First-principles data

Calculations on interstitial H in W3Se4S2 (P-6m2) (in the growth that favours it most) with r²SCAN+rVV10 with HSE06 band edges (remark: further charges may be stable; The perfect crystal gains by a distortion that a defect or a carrier set off in another calculation, so it is probably unstable at 0 K, and these numbers are for the undistorted form) yield an E<sub>form</sub> (E<sub>F</sub> at midgap) of 2.09 eV.
With DFT (r2SCAN), we obtain for Na<sub>2</sub>Sc<sub>3</sub>Cl<sub>8</sub> (Cm) a mean atoms-in-molecules (AIM) basin volume for Na of 9.9 Å3, a mean atoms-in-molecules (AIM) basin volume for Sc of 12.0 Å3 and a mean atoms-in-molecules (AIM) basin volume for Cl of 31.5 Å3.
With r²SCAN+rVV10 with HSE06 band edges, we obtain for P63/mmc Os(10-10) on I4/mmm Ba2SnO4(001) (remark: this method failed a lab check: a barrier's change between two metals on one substrate) a barrier height Φ<sub>Bn</sub> of 0.71 eV and a barrier height Φ<sub>Bp</sub> of 3.72 eV.
Calculations on LaRh2Ga2 (P4/nmm) with DFT (r2SCAN) yield a ħω_p of 3.8 eV, a square root of the mean-square Fermi velocity of 0.48 ×10⁶ m/s, a density of states at the Fermi level for both spins of 0.46 per eV per atom, an electron–phonon coupling constant λ of 0.90, a transport electron-phonon coupling constant of 0.93 and a median phonon energy weighted by α_tr²F(ω)/ω of 5.4 meV. When it is measured, the electron–phonon coupling constant is 0.641 (polycrystal, by McMillan's formula, McMillan formula).
With DFT (r2SCAN), we obtain for Zr<sub>3</sub>Ti<sub>2</sub>Au<sub>3</sub> (P6<sub>3</sub>/mcm) a saturation magnetization of 0.13 T and a spin polarisation at the Fermi level of 36 %.
With r²SCAN+rVV10, we obtain for hexagonal BN (0001) covered by tetragonal TaRu (110) (remark: this method failed a lab check: work of separation) a W<sub>sep</sub> of 0.708 J/m^2.
With hybrid DFT (HSE06), we obtain for C<sub>12</sub>H<sub>12</sub>Br<sub>3</sub>N<sub>2</sub>Sb (P-1) a calculated minimum direct band gap of 3.36 eV, a bandgap calculated with spin–orbit coupling (SOC) of 3.32 eV and a calculated lowest direct bandgap including spin-orbit interaction of 3.32 eV.
With DFT (r2SCAN), we obtain for Cu<sub>4</sub>GaP<sub>10</sub> (R3m) an unscreened Drude plasma frequency ħω_p of 2.31 eV, a minimum principal-axis bare plasma energy ħω_p,min of 2.08 eV, a solar absorptance of an opaque sample of 63 %, a visible transmittance T<sub>vis</sub> at a film thickness of 10 nm of 35 %, a width of the hyperbolic frequency range of 0.00 eV and an average interband ε₂ between 800 and 2500 nm of 4.4.
With DFT (r2SCAN), we obtain for Zr<sub>4</sub>Ni<sub>2</sub>Ga<sub>5</sub> (P2/m) a cell volume per atom of 17 Å^3/atom.
Calculations on NiP<sub>2</sub>O<sub>7</sub> (P-1) with r²SCAN+U yield an E above hull of 178 meV/atom and a ρ of 3.45 g/cm³.
With DFT (PBEsol), we obtain for Zr<sub>2</sub>Pt<sub>2</sub>GaSb (I-42d) a lowest zone-center optical phonon frequency (negative if imaginary) of 97.91 cm-1.
With HSE06 + spin-orbit coupling, we obtain for electrons in BiRhS (P213) a S at carrier concentration 1e+18 cm⁻³ and T = 300 K of -658 μV K⁻¹, a S at carrier concentration 1e+19 cm⁻³ and T = 300 K of -460 μV K⁻¹, a S at carrier concentration 1e+20 cm⁻³ and T = 300 K of -264 μV K⁻¹ and a S at carrier concentration 1e+21 cm⁻³ and T = 300 K of -90 μV K⁻¹.
Calculations on MgHgCd<sub>2</sub>Se<sub>4</sub> (I-42m) with r²SCAN+rVV10 yield an in-plane (ab) hole effective mass of 0.86 m_e and a hole effective mass along the c axis of 0.85 m_e.
Calculations on HgI<sub>2</sub> (Cmc2<sub>1</sub>) (at 1 GPa) with rVV10 yield a lowest zone-center optical phonon frequency (negative if imaginary) of 13.76 cm-1.
With DFT (r2SCAN), we obtain for ScPtIn<sub>4</sub> (Cmcm) a heat of formation of -0.5 eV atom⁻¹.
With DFT (r2SCAN), we obtain for Y<sub>5</sub>RhIn<sub>2</sub> (Pbam) an intraband plasma frequency of 1.98 eV, a Fermi-surface rms average of v<sub>F</sub> of 2.47 ×10⁵ m/s, a ρ<sub>0</sub> × λ of 33.6 ×10⁻¹⁶ Ω m², a lowest Drude plasma frequency of 1.87 eV, a largest intraband plasma frequency of 2.10 eV and a resistivity–mean free path product along the best axis of 30.7 ×10⁻¹⁶ Ω m².